* CaPtAuIn₂ in P4/nmm: r2SCAN volume 23.0 Å³ per atom
* AgInSe₂ (silver indium selenide) in R3̄m: r2SCAN+rVV10 volume 22.2 Å³ per atom [experiment: AgInSe2 (I-42d): volume 27.27 Å³/atom (diffraction)]
* Al₁₂O₁₇ in P6₃mc: r2SCAN volume 10.7 Å³ per atom
* LaAgAl₆ in P4/mmm: r2SCAN volume 20.4 Å³ per atom
* LuYPd₄Al₂ in P6̄m2: PBEsol volume 18.0 Å³ per atom
* CaY₁₂Ni₆ in Im3̄: r2SCAN volume 25.9 Å³ per atom
* NiPd in Cmcm: r2SCAN volume 12.9 Å³ per atom
* WMo₅ in P3̄m1: PBEsol volume 15.4 Å³ per atom
* AlTlSb₂ in I4̄2d: LDA volume 31.7 Å³ per atom
* BaSr₃Ni₄Si₄ in I4mm, (100) biaxial strain, ε = +1.5%: HSEsol volume 24.2 Å³ per atom
* CuHg₂AlSe₄ in I4̄: PET-MAD-S 1.6 (machine-learned potential) volume 25.3 Å³ per atom
* K3NaH4 in Pm-3m: r2SCAN volume 20.7 Å³ per atom